Q: What does r2SCAN+U give for MnFeO3(OH) (space group Pmn21)?
A: The cell volume per atom is 8.7 Å³/atom.

Q: What does GW (G0W0 from PBE) give for antifluorite lithium telluride (space group #225) (-1.2% uniaxial strain along [111])?
A: The theoretical E_g^dir is 4.591 eV.

Task: estimate the r2SCAN+U+rVV10 result for Fe5O3Cl9 (space group #38).
Answer: largest atom-resolved magnetic moment 3.94 μB, μ_0M_s 0.00 T and ferromagnetic stabilization energy relative to the lowest competing magnetic order -52 meV per magnetic atom

Task: estimate the r2SCAN+U, with Eu²⁺ and U = 5 eV result for Eu2HF3 (space group #31).
Answer: lowest empty 4f level in r2SCAN+U 12.5 eV and position of the highest occupied 4f level (r2SCAN+U) 1.8 eV

Q: What does r2SCAN give for Ti2SnB (space group #63)?
A: The cell volume per atom is 14.6 Å³/atom.

Task: estimate the PBEsol result for MgPt2Sn2 (space group P-4m2).
Answer: formation energy per atom -0.35 eV atom⁻¹

Task: estimate the PBEsol result for antimony(III) phosphate (SbPO4) (space group #11).
Answer: shortest interatomic distance d_min 1.527 Å

Q: What does r2SCAN give for lithium cadmium vanadate (LiCdVO4) (space group #63)?
A: The net spin moment is 0.00 Bohr magnetons per atom.

Q: What does r2SCAN give for CdPdF4 (space group #140)?
A: The net spin moment is 0.00 Bohr magnetons per atom.

Measurements on VSi2 (P6222) find a band gap of 0 eV (a metal, no gap).
Q: What does PBEsol give for vanadium disilicide (VSi2) (space group #70)?
A: The theoretical E_gap is 0.00 eV.

In experiments on Cu2O(SO4) (C2/m), the formation enthalpy is -223.8 kcal/mol, or -1.213 eV/atom (single crystal, 298 K).
Q: What does r2SCAN give for copper oxysulfate (Cu2O(SO4)) (space group #70)?
A: The formation energy per atom is -1.07 eV atom⁻¹.

Task: estimate the PBE result for YScGaN3 (space group #156).
Answer: hole effective mass (harmonic mean over directions) 0.635 m₀

When Ca3Ti2O7 (Cmc21) is measured, the density is 3.75 g/cm³ (annealed at 1200 C).
Task: estimate the r2SCAN+rVV10 result for Ca3Ti2O7 (space group Cmc21).
Answer: volumetric mass density 3.85 g/cm^3, formation energy with respect to competing phases 12 meV atom⁻¹ and cohesive energy 6.50 eV atom⁻¹

Q: What does HSE06 with spin-orbit coupling give for CsHgSb (space group #187)?
A: The HSE06+SOC band gap is 0.35 eV and the topologically nontrivial band gap calculated with HSE06 is 0.00 eV.

Experimentally, PtTe2 (P-3m1) has a plasma energy of 3.43 eV (in the basal plane, 10 K, Drude-Lorentz fit to infrared conductivity).
Q: What does r2SCAN+rVV10, from the optical spectrum give for moncheite (platinum ditelluride)?
A: The plasma frequency ω_p of the free electrons is 4.12 eV.

Q: What does r2SCAN give for Zr5BeSn3 (space group #193)?
A: The volumetric mass density is 7.28 g/cm^3, the formation energy with respect to competing phases is -28 meV atom⁻¹, the cohesive energy is 5.29 eV atom⁻¹ and the density of states at the Fermi energy is 0.70 per eV per atom.